UAl3 (Pm-3m): theory against experiment

Density. Calculations give 6.79 g/cm³ with DFT (PBE), 7.023 g/cm³ with DFT (PBEsol) and 6.72 g/cm³ with r2SCAN meta-GGA. In the lab it is 6.7 g/cm³ (AuCu3 type, X-ray density) and 6.8 g/cm³ (theoretical density).

Formation energy. Calculations give -0.48 eV/atom with HSE06, corrected for spin-orbit coupling, -0.058 eV/atom with revPBE+D3, -0.284 eV/atom with r2SCAN meta-GGA, -0.652 eV/atom with r2SCAN0, -0.248 eV/atom with r2SCAN+D3, -0.475 eV/atom with HSE06 hybrid DFT, -0.523 eV/atom with PBE0, -0.061 eV/atom with DFT (PBEsol), -0.146 eV/atom with DFT (PBE), -0.255 eV/atom with r2SCAN+rVV10, corrected for spin-orbit coupling, -0.137 eV/atom with PET-OMat (a learned potential that was trained on PBE), at its own relaxed structure and not DFT's, -0.234 eV/atom with BEEF-vdW, with its ensemble's spread, -0.134 eV/atom with rev-vdW-DF2 and -0.179 eV/atom with RPBE. Experiment gives -105.5 kJ/mol, or -0.2734 eV/atom (formation enthalpy, cubic, 298 K), -114.3 kJ/mol, or -0.2962 eV/atom (formation enthalpy) and -105.4 kJ/mol, or -0.2732 eV/atom (formation enthalpy, powder, 293 K, acid solution calorimetry).

Band gap. Calculations give 0.00 eV with DFT (PBE) and 0.00 eV with r2SCAN meta-GGA. In the lab it is 0 eV (a metal, no gap).

Lattice constant a. Calculations give 4.184 Å with DFT-LDA, 4.273 Å with DFT (PBE), 4.262 Å with rev-vdW-DF2, 4.287 Å with rVV10, 4.282 Å with r2SCAN meta-GGA, 4.271 Å with r2SCAN+D4, 4.29 Å with HSE06 hybrid DFT, 4.29 Å with BEEF-vdW, 4.262 Å with r2SCAN+D3, 4.262 Å with HSEsol, 4.313 Å with LAK, 4.288 Å with PBE0, 4.239 Å with MS2 and 4.223 Å with DFT (PBEsol). In the lab it is 4.287 Å (cubic), 4.264 Å (AuCu3-type cubic, quoted from earlier work) and 4.266 Å (AuCu3 type, made by interdiffusion of Al into U).

Debye temperature. Calculations give 389 K with r2SCAN meta-GGA, 289 K with SevenNet-0 (machine-learned potential) and 390 K with DFT (PBEsol). In the lab it is 378 K (calorimetric, compacted powder, from low-temperature T^3 term, adiabatic calorimetry).

Volume. Calculations give 20.56 Å³/atom with BLYP, 19.73 Å³/atom with HSE06 hybrid DFT, 18.83 Å³/atom with DFT (PBEsol), 19.81 Å³/atom with revPBE, 18.31 Å³/atom with DFT-LDA, 19.36 Å³/atom with PET-OMat (a learned potential that was trained on PBE), at its own relaxed structure and not DFT's, 19.04 Å³/atom with MS2, 19.71 Å³/atom with r2SCAN meta-GGA, 19.36 Å³/atom with rev-vdW-DF2, 19.68 Å³/atom with r2SCANh, 19.36 Å³/atom with HSEsol, 19.71 Å³/atom with PBE0, 19.5 Å³/atom with DFT (PBE) and 18.63 Å³/atom with AM05. In the lab it is 19.23 Å³/atom (diffraction).